Q: What does PET-OMAD-S (machine-learned potential) give for Tl4As3Bi in Amm2?
A: The V/N is 32.6 A^3/atom.

Q: What does r²SCAN give for CdAg2GeS4 in I-4?
A: The V/N is 23.1 A^3/atom.

Q: What does r²SCAN give for Mg3BeSTe3 in R3m?
A: The V/N is 27.8 A^3/atom.

Task: estimate the r²SCAN result for CsCl-type cesium auride.
Answer: V/N 39.0 A^3/atom
As measured, it has a volume of 38.60 Å³/atom (293 K, diffraction).

Q: What does r²SCAN give for CuAlSeS in Cc?
A: The V/N is 19.9 A^3/atom.

Task: estimate the r²SCAN result for TaSi in Immm.
Answer: V/N 16.4 A^3/atom

Q: What does r2SCAN+rVV10 give for Nb3Ba5O12F in P6_3/m?
A: The V/N is 18.7 A^3/atom.

Task: estimate the r²SCAN result for potassium barium phosphate in Pnma.
Answer: V/N 15.6 A^3/atom
When KBaPO4 (Pnma) is measured, the volume is 15.55 Å³/atom (diffraction).

Q: What does r²SCAN give for Ru4CeB4 in I4_1/acd?
A: The V/N is 11.7 A^3/atom.

Task: estimate the r2SCANh result for InGa17O42As6 in P1.
Answer: V/N 11.6 A^3/atom

Q: What does GGA-PBEsol give for MnCo2In in Fm-3m?
A: The V/N is 12.7 A^3/atom.

Q: What does r²SCAN give for PbFCl-type EuOCl in P4/nmm?
A: The V/N is 17.8 A^3/atom.
Experiment gives it a volume of 17.54 Å³/atom (diffraction).

Task: estimate the Stillinger-Weber (force field) result for Cd3STe2 in Cm.
Answer: V/N 30.7 A^3/atom

Task: estimate the HSE06 result for Cu2BiLaO2Te2 in P4mm.
Answer: V/N 20.0 A^3/atom

Task: estimate the r²SCAN result for Nb8Ca3Sr5Si4O28 in P1.
Answer: V/N 13.2 A^3/atom

Task: estimate the r²SCAN result for Ga2AlZn3Y6 in Immm.
Answer: V/N 22.8 A^3/atom

Q: What does r²SCAN give for gallium(III) oxide in Ia-3?
A: The V/N is 9.9 A^3/atom.
Measurements on Ga2O3 (C2/m) find a volume of 10.44 Å³/atom (273 K, diffraction).

Task: estimate the r²SCAN result for BiZn2CdSb in P-3m1 (periodic 2/2 multilayer).
Answer: V/N 25.1 A^3/atom

Q: What does SevenNet-0 (machine-learned potential) give for Tl5Cu in P4/mmm?
A: The V/N is 27.5 A^3/atom.

Task: estimate the HSE06 result for ScAlN2 in P4/mmm (at 1.5 GPa).
Answer: V/N 9.9 A^3/atom

Task: estimate the r²SCAN result for Zn2Au3Y2 in Cmcm.
Answer: V/N 20.6 A^3/atom

Q: What does r²SCAN give for Ti2Am3NaSb2O14 in C2/m?
A: The V/N is 12.6 A^3/atom.

Q: What does rev-vdW-DF2 give for hafnium disulfide in Pa-3?
A: The V/N is 20.4 A^3/atom.

Task: estimate the HSE06+D3(BJ) result for Mo2TaS3Se3 in Cm.
Answer: V/N 18.1 A^3/atom